DFT results

CrRh4CuAl2 (P4/mmm) | SevenNet-l3i5 (machine-learned potential) | ΔE_f: -0.6 eV per atom
rhombohedral ZnNi5 (R32, No. 155) | LDA (remark: doubtful: it includes the strain energy of another functional's geometry) | ΔE_f: -0.1 eV per atom
rhombohedral BaPb2P2O8 (R3m, No. 160) | LAK (remark: doubtful: it includes the strain energy of another functional's geometry) | ΔE_f: -2.5 eV per atom
triclinic ordered Al0.25In0.25Ga0.5P0.25Sb0.75 (P1, No. 1), P1 ordering, 50% unlike pairs | PET-MAD-S 1.6 (machine-learned potential) | ΔE_f: -0.2 eV per atom
Ra2YbWO6 (Fm-3m) | r2SCAN+U | ΔE_f: -3.0 eV per atom
rhombohedral ScNb2MoC3H (R3m, No. 160) | r2SCAN | ΔE_f: -0.6 eV per atom
orthorhombic Cd2UOsO8 (Cmmm, No. 65) | r2SCAN | ΔE_f: -1.9 eV per atom
trigonal Cd2MnI6 (P-31m, No. 162) | MS2 (remark: doubtful: it includes the strain energy of another functional's geometry) | ΔE_f: -0.7 eV per atom
tetragonal CoNi3Si8 (I4/mmm, No. 139) | r2SCAN | ΔE_f: -0.4 eV per atom
monoclinic LiAcTeO5 (C2/c, No. 15) | r2SCAN | ΔE_f: -2.3 eV per atom
tetragonal Au2CuVTe4 (P-42m, No. 111) | OFR2 | ΔE_f: -0.2 eV per atom
monoclinic RbCrV2O7 (P2/c, No. 13) | r2SCAN+U | ΔE_f: -2.4 eV per atom
D022 VPt3 | optB88-vdW | ΔE_f: -0.5 eV per atom; vs experiment: formation enthalpy = -110 kJ/mol (direct synthesis calorimetry at 1473 K)
hexagonal EuPd2Al3 (P6/mmm, No. 191) | r2SCAN | ΔE_f: -0.8 eV per atom
Heusler Ni2TiGa (Fm-3m) | r2SCAN | ΔE_f: -0.6 eV per atom; vs experiment: formation enthalpy = -170 kJ/mol (298 K, direct reaction calorimetry)
orthorhombic SrGa2Sn3 (Pmn2_1, No. 31) | r2SCAN | ΔE_f: -0.4 eV per atom